[DFT-r2SCAN] Y3GeSe2 in Immm: volume = 24.6 Å³ per atom
[DFT-PBEsol] RbNbCl6 in R-3m: volume = 28.7 Å³ per atom
[DFT-r2SCAN] β-YAl3 in R-3m: volume = 19.4 Å³ per atom
[DFT-PBEsol] Sc4N2Te3 in Pnma, +3% uniaxial strain along [100]: volume = 22.2 Å³ per atom
[DFT-r2SCAN] SnGeO4 in I-4m2: volume = 12.0 Å³ per atom
[HISS] InCl in Fm-3m: volume = 33.0 Å³ per atom [expt.: InCl (P213): volume = 29.56 Å³/atom (diffraction)]
[DFT-r2SCAN] Ti3PdAl2 in Cmmm: volume = 15.9 Å³ per atom
[DFT-r2SCAN] Y2Ni2Al in C2/c: volume = 18.7 Å³ per atom
[r²SCAN+D3(BJ)-ATM] AsSBr in P2_1/m: volume = 25.8 Å³ per atom
[DFT-r2SCAN] MnFe3 in P4/mmm: volume = 12.1 Å³ per atom
[DFT-r2SCAN] Lu3AlO6 in R-3: volume = 12.4 Å³ per atom
[r²SCAN+rVV10] C11H12N2O3S in P-1: volume = 9.4 Å³ per atom